[r²SCAN] cementite-type Pd₃P: volume per atom = 14.7 A^3/atom [measured: volume 14.35 Å³/atom (diffraction)]
[r²SCAN] Pr5Sn4 (Pnma): DOS at EF = 0.44 per eV per atom
[DD-RSH-CAM] CsSbF₆ (caesium hexafluoroantimonate) (R3̄), H interstitial defect (Hᵢ) (remark: further charges may be stable): trap level Et − Ev (+1/0) = 9.30 eV, trap depth Ec − Et (+1/0) = 3.12 eV, trap level Et − Ev (0/-1) = 9.40 eV, trap depth Ec − Et (0/-1) = 3.02 eV
[r²SCAN] LaYAuZn (F-43m): shortest La–Zn bond length = 3.19 Å, shortest Y–Au bond length = 3.19 Å
[BEEF-vdW] orthorhombic OsB2 (Pmmn): E_form = -0.20 eV per atom
[r2SCAN+rVV10] Mg₅Al(OH)₁₃·4H₂O (P1): E_form = -1.66 eV per atom
[r2SCAN+rVV10] Ba₅Fe₄S₁₁ (Pmn2₁), (100) facet, terminated by S over Ba and BaS, from the bulk band edges: valence band maximum below the vacuum level = 4.25 eV
[r²SCAN] Zr₆Bi₂P (P6̄2m): average Bader charge of Zr = 0.90 e, average Bader charge of Bi = -1.63 e, average Bader charge of P = -2.16 e
[r²SCAN] pyrite-type palladium diselenide, substitutional Zn on the Pd site (Zn_Pd), 1 in 8: substitution energy E_sub = -0.16 eV
[r2SCAN+U] melilite-type Ba₂MnSi₂O₇, at 300 K: median mean free path of heat carriers = 41 nm, median group velocity vg of the heat carriers = 2.5 km s⁻¹, median τ of heat-carrying phonons = 17 ps
[r²SCAN] CrRh₅Pt₂ (I4/mmm): Cr 3d contribution to N(EF) in states per eV per Cr atom = 0.72, Rh 4d contribution to N(EF) in states per eV per Rh atom = 0.99, Pt 5d contribution to N(EF) in states per eV per Pt atom = 0.69
[PBEsol] Rb₂SrCaAs₂ (P4̄m2), neutral Sr-site vacancy (V_Sr), 24-atom cell, from the pure elements: defect formation enthalpy ΔHf = 4.09 eV